First-principles data

Calculations on Sc2BC2 in I4/mmm ((001) in-plane biaxial strain of +1.5%, no out-of-plane cell relaxation) with DFT (PBEsol) yield a computed Eg of 0.00 eV.
Calculations on CsPbMn2Cl8 in P-3 with HSE06 hybrid DFT yield a computed Eg of 0.67 eV.
With DD-r²SCANH, we obtain for Ba2SrS3 in Immm a computed Eg of 3.76 eV.
Calculations on SnGeSi2C2 in I-4m2 ((1+1) SL) with vdW-DF2 yield a computed Eg of 0.00 eV.
Calculations on the (11-20) surface of Al4P2AsSb in P3m1 (4.0 Å film) with PBEsol+D3(BJ) yield a computed Eg of 1.84 eV.
Calculations on Si2SSe3 in C2 (at the lattice parameters of Ge2SSe3) with DFT (PBEsol) yield a computed Eg of 2.33 eV.
Calculations on Rb2K3AtO6 in C2/m with r2SCAN meta-GGA yield a computed Eg of 1.54 eV.
With WC, we obtain for BeCd3Te3Se in R3m a computed Eg of 0.92 eV.
With HSE06 hybrid DFT, we obtain for KBiP2S6 in P21 a computed Eg of 3.07 eV. In experiments on it, the optical gap is 2.3 eV (give or take 0.1, at room temperature, by diffuse reflectance, on a powder).
With r2SCAN meta-GGA, we obtain for Ti3RuCN3 in R3m (at the lattice parameters of Ti3NbCN3) a computed Eg of 0.00 eV.
Calculations on full-Heusler Na2TlSb with HSE06 hybrid DFT yield a computed Eg of 0.79 eV.
Calculations on Mn2Ti3O8 in C2/m with HSE06 hybrid DFT yield a computed Eg of 3.18 eV.
Calculations on CaSnRuO6 in P-31c with HSE06 hybrid DFT yield a computed Eg of 0.00 eV.
With HSE06 hybrid DFT, we obtain for W17O47 in P2/m a computed Eg of 0.00 eV.
Calculations on Ba6Sc2Al4O15 in P2/c with r2SCAN meta-GGA yield a computed Eg of 4.38 eV.
Calculations on rutile-type ZrO2 in P4_2/mnm with HSE06 hybrid DFT yield a computed Eg of 5.23 eV. Experimentally, ZrO2 (phase not stated) has a band gap of 5.8 eV (indirect).
With HSE06 hybrid DFT, we obtain for SrPtTe in P213 a computed Eg of 0.39 eV.
Calculations on MgCuZnCdSe4 in I-4 (at 6 GPa) with r2SCAN meta-GGA yield a computed Eg of 0.00 eV.
With HSE06 hybrid DFT, we obtain for BaPdP2O7 in P-1 a computed Eg of 3.56 eV.
Calculations on BeZnSi2As4 in I-4 with GAM yield a computed Eg of 1.39 eV.
Calculations on Au2SnTe3 in P-3m1 with HSE06 hybrid DFT yield a computed Eg of 0.00 eV.
Calculations on trigonal Se in P3121 (-3% biaxial strain in the (10-10) plane, other dimensions held) with HSE06+D3(BJ) yield a computed Eg of 1.53 eV. In the lab, unstrained Se (hexagonal, P3121) shows a band gap of 1.74 eV (300 K, direct).
Calculations on trirutile-type MgTa2O6 (uniaxial [110] strain of +3%) with BLYP yield a computed Eg of 2.91 eV. Experimentally, unstrained MgTa2O6 (P42/mnm) has a band gap of 4.28 eV (absorption edge in optical transmission).
With r2SCAN meta-GGA, we obtain for the (100) facet of YZnGa3 in I4mm (10.4 Å slab) a computed Eg of 0.00 eV.